Calculated properties

We ran DFT-HSE06 on AgInSrSe3 (Cmcm, No. 63) (fixed SrYAgSe3 cell) and found that its calculated Eg is 0.74 eV.
When MoSrF6 (R-3, No. 148) is calculated with DFT-HSE06, the calculated Eg is 2.30 eV.
When CuMnSbS4 (Imma) is calculated with DFT-HSE06, the calculated Eg is 0.00 eV.
When strontium orthogermanate (P21/c, No. 14) is calculated with r2SCANh, the calculated Eg is 5.42 eV.
When a (010)-oriented surface of GaIn4As2Sb3 (Imm2, No. 44) (slab thickness = 8.9 Å) is calculated with HISS, the calculated Eg is 1.05 eV.
When Re2ThK2N6 (C2/m, No. 12) is calculated with DFT-HSE06, the calculated Eg is 2.27 eV.
When Ag2BiO3 (Pnn2) is calculated with GW (G0W0@r2SCAN), the calculated Eg is 1.52 eV. Experiment gives Ag2BiO3 (Pnn2) a band gap of 1.25 eV (orthorhombic Pnn2, ceramic, spectroscopic ellipsometry).
We ran GW (G0W0@HSE06) on ScGaN2 (R-3m) and found that its calculated Eg is 2.73 eV.
When magnesium hexafluoroantimonate (P-1, No. 2) is calculated with DFT-HSE06, the calculated Eg is 7.05 eV.
When Cu5Ni2Al (C2/m, No. 12) (under 10 GPa pressure) is calculated with DFT-PBEsol, the calculated Eg is 0.00 eV.
When Ca3Ba2Ge (R-3m, No. 166) is calculated with DFT-HSE06, the calculated Eg is 0.00 eV.
When half-Heusler RhScTe is calculated with DD-r2SCANH with spin-orbit coupling, the calculated Eg is 1.02 eV.
When Ga4PtIr3Sr2 (P-4m2, No. 115) is calculated with DFT-r2SCAN, the calculated Eg is 0.00 eV.
We ran DFT-HSE06 on hexavanadium tridecaoxide (C2/m, No. 12) and found that its calculated Eg is 0.00 eV. Experimentally, V6O13 (phase not stated) has a band gap of 0.12 eV (100 K, insulating phase, approximate, angle-integrated photoemission gap, soft X-ray photoemission).
When Li2CrVP2O10H2 (P-1, No. 2) is calculated with DFT-HSE06, the calculated Eg is 3.34 eV.
When BiSbSTe2 (C2/m) is calculated with r2SCAN+D3(BJ) (remark: doubtful: the gap is so narrow that the bands may be crossed or inverted), the calculated Eg is 0.11 eV.
We ran DFT-r2SCAN on IrCoLa6 (R-3, No. 148) and found that its calculated Eg is 0.00 eV.
We ran r2SCAN+U on Ti2Fe5Li5O12 (C2, No. 5) and found that its calculated Eg is 1.33 eV.
We ran DFT-HSE06 on Cu2ZnSiTeSe3 (Cm) and found that its calculated Eg is 1.38 eV.
When Ge2N2O (Cmc21, No. 36) (uniaxial strain ε = -1% along [010]) is calculated with GLLB-SC, the calculated Eg is 4.83 eV.
When BiAlS (Pnma, No. 62) is calculated with DFT-HSE06, the calculated Eg is 0.00 eV.
When TiZrGeSi3 (Pmma, No. 51) is calculated with DFT-r2SCAN, the calculated Eg is 0.00 eV.
We ran r2SCAN+D4 on Ag5CsTe3 (P42/mnm, No. 136) and found that its calculated Eg is 0.22 eV.
When Mo6LaSe8 (R-3, No. 148) is calculated with DFT-HSE06, the calculated Eg is 0.00 eV. In experiments on it, the band gap is 0 eV (Chevrel phase, a metal, no gap).